Task: estimate the DFT-r2SCAN result for PdPtNi₄B₂ [No. 38].
Answer: density of states within about 0.2 eV of the Fermi level 0.618 states/eV per atom

Q: What does optB88-vdW give for HfZrTaSe₆ [No. 146]?
A: The density of states within about 0.2 eV of the Fermi level is 0.464 states/eV per atom.

Task: estimate the DFT (LDA) result for PtAu [No. 129].
Answer: density of states within about 0.2 eV of the Fermi level 0.978 states/eV per atom, mean Fermi velocity 3.793 10⁵ m/s and energy relative to the CuPt type structure -5.17 meV/atom

Task: estimate the DFT-HSE06 result for Ca₂GeSi [No. 38].
Answer: density of states within about 0.2 eV of the Fermi level 0.311 states/eV per atom and mean Fermi velocity 3.984 10⁵ m/s

Task: estimate the DFT-r2SCAN result for PdInSb4 [P4/mmm] (on the lattice of PdAgSb4).
Answer: density of states within about 0.2 eV of the Fermi level 0.504 states/eV per atom

Q: What does DFT-PBEsol give for a (112̄0) slab of SrSn₂Ge₂ (slab thickness of about 10 Å, indexed in the ordered cell, Sn atoms nearest the surface replaced with Pb)?
A: The density of states within about 0.2 eV of the Fermi level is 0.539 states/eV per atom.

Task: estimate the DFT (LDA) result for Ni2GaAl [Fm-3m].
Answer: density of states within about 0.2 eV of the Fermi level 0.422 states/eV per atom and mean Fermi velocity 7.226 10⁵ m/s

Q: What does DFT (LDA) give for a (010) slab of CaZr₅N₆ (approximately 15 Å thick, {110} in cubic notation)?
A: The density of states within about 0.2 eV of the Fermi level is 0.317 states/eV per atom.

Q: What does HSE12s give for CaY₄Rh₅ [No. 123]?
A: The density of states within about 0.2 eV of the Fermi level is 0.337 states/eV per atom.

Q: What does r2SCAN+rVV10 give for MoPt₂Se₄Te₂ [No. 8] (remark: doubtful: the average over energy may be far from the value at the Fermi level itself, and can even change the other way)?
A: The density of states within about 0.2 eV of the Fermi level is 0.491 states/eV per atom.

Q: What does r2SCAN+SOC give for the (001) surface of LaPtGe2 [Cmcm] (11.0 Å film)?
A: The density of states within about 0.2 eV of the Fermi level is 0.482 states/eV per atom.

Task: estimate the DFT-r2SCAN result for V2Al [I4/mmm] (on the lattice of Nb2Al).
Answer: density of states within about 0.2 eV of the Fermi level 1.059 states/eV per atom, mean Fermi velocity 2.454 10⁵ m/s, shear modulus (Hill average) 48.59 GPa, Young's modulus (Hill average) 112.2 GPa, elastic constant C11 89.95 GPa and elastic constant C12 37.18 GPa

Task: estimate the DFT-PBEsol result for Pt₃B [No. 182].
Answer: density of states within about 0.2 eV of the Fermi level 0.363 states/eV per atom, shear modulus (Hill average) 35.96 GPa, Young's modulus (Hill average) 103.1 GPa, elastic constant C11 305.0 GPa, elastic constant C12 245.9 GPa and elastic constant C13 244.4 GPa

Task: estimate the DFT-PBEsol result for Cu₃In₂Sn [No. 38].
Answer: density of states within about 0.2 eV of the Fermi level 0.361 states/eV per atom

Task: estimate the TM result for TiVN₂ [No. 166] (-2.25% equibiaxial strain in (0001), other strain components zero).
Answer: density of states within about 0.2 eV of the Fermi level 0.552 states/eV per atom

Task: estimate the DFT-r2SCAN result for CaCoRuGe₂ [No. 119] (uniaxial strain ε = +0.8% along [001]).
Answer: density of states within about 0.2 eV of the Fermi level 0.557 states/eV per atom, energy relative to the unstrained cell 0.327 meV/atom and uniaxial stress, positive in tension 0.891 GPa

Task: estimate the DFT-r2SCAN result for Sc₂S [No. 164] (uniaxial strain ε = +3.6% along [11̄00]).
Answer: density of states within about 0.2 eV of the Fermi level 1.008 states/eV per atom, mean Fermi velocity 2.420 10⁵ m/s, energy relative to the unstrained cell 8.686 meV/atom and uniaxial stress, positive in tension 3.825 GPa

Q: What does DFT-r2SCAN give for the (110) surface of V₄Pt₅Au [No. 123] (t_film = 5.7 Å)?
A: The density of states within about 0.2 eV of the Fermi level is 0.905 states/eV per atom.

Task: estimate the r2SCAN+SOC result for LaRhSi [No. 129] (using the CaRhSi cell parameters).
Answer: density of states within about 0.2 eV of the Fermi level 0.642 states/eV per atom

Task: estimate the DFT-PBEsol result for ZrNb₃C₃ [No. 160] (under 1.5 GPa pressure) (remark: doubtful: the average over energy may be far from the value at the Fermi level itself, and can even change the other way).
Answer: density of states within about 0.2 eV of the Fermi level 0.611 states/eV per atom

Q: What does DFT-PBEsol give for HfPdMnGa [No. 216]?
A: The density of states within about 0.2 eV of the Fermi level is 0.393 states/eV per atom, the mean Fermi velocity is 1.878 10⁵ m/s, the shear modulus (Hill average) is 68.64 GPa, the Young's modulus (Hill average) is 182.8 GPa, the elastic constant C11 is 255.4 GPa and the elastic constant C12 is 143.3 GPa.

Task: estimate the DFT-r2SCAN result for PtCu₄In [No. 187] (using the PtNi₄In cell parameters).
Answer: density of states within about 0.2 eV of the Fermi level 0.336 states/eV per atom

Task: estimate the WC result for La₇Al [No. 225] (using the La₇In cell parameters).
Answer: density of states within about 0.2 eV of the Fermi level 1.412 states/eV per atom

Task: estimate the DFT-HSE06 result for AuAl₄Si [No. 123].
Answer: density of states within about 0.2 eV of the Fermi level 0.255 states/eV per atom

Q: What does r2SCAN+D3(BJ) give for Hf₃SSeTe₄ [No. 156] (+1.6% equibiaxial strain in (0001), other strain components zero)?
A: The density of states within about 0.2 eV of the Fermi level is 0.111 states/eV per atom, the energy relative to the unstrained cell is 5.232 meV/atom and the mean in-plane stress, positive in tension is 1.881 GPa.

Task: estimate the DFT-PBEsol result for Cd3SnSe2Te2 [P4mm].
Answer: density of states within about 0.2 eV of the Fermi level 0.265 states/eV per atom

Q: What does DFT-HSE06 give for Rh2NiAl4 [R-3m] (-3% biaxial strain in the (0001) plane)?
A: The density of states within about 0.2 eV of the Fermi level is 0.193 states/eV per atom, the energy relative to the unstrained cell is 27.41 meV/atom and the mean in-plane stress, positive in tension is -10.45 GPa.

Q: What does DFT (LDA) give for Ta₃CrAl₂C₂ [No. 156] (under biaxial strain of +2% in the (0001) plane)?
A: The density of states within about 0.2 eV of the Fermi level is 0.431 states/eV per atom, the energy relative to the unstrained cell is 11.60 meV/atom and the mean in-plane stress, positive in tension is 6.577 GPa.

Task: estimate the DFT-PBEsol result for LaMoN₂ [No. 123].
Answer: density of states within about 0.2 eV of the Fermi level 0.332 states/eV per atom, mean Fermi velocity 6.552 10⁵ m/s, shear modulus (Hill average) 121.8 GPa, Young's modulus (Hill average) 303.0 GPa, elastic constant C11 548.6 GPa and elastic constant C12 154.8 GPa

Measurements on Co2B (I4/mcm) find an ordered moment of 0.81 μB (single crystal, for Co, magnetometry).
Q: What does DFT-r2SCAN give for Co₂B [No. 140]?
A: The density of states within about 0.2 eV of the Fermi level is 0.483 states/eV per atom, the spin polarisation near the Fermi level is -52.57 % and the largest spin moment on one atom is 1.398 μB.

Q: What does MS1 give for Ba₂PdHg₃Ga₄ [No. 115]?
A: The density of states within about 0.2 eV of the Fermi level is 0.443 states/eV per atom.

Q: What does MS-PBEl give for MgZrAuPd [F-43m]?
A: The density of states within about 0.2 eV of the Fermi level is 0.633 states/eV per atom and the mean Fermi velocity is 5.397 10⁵ m/s.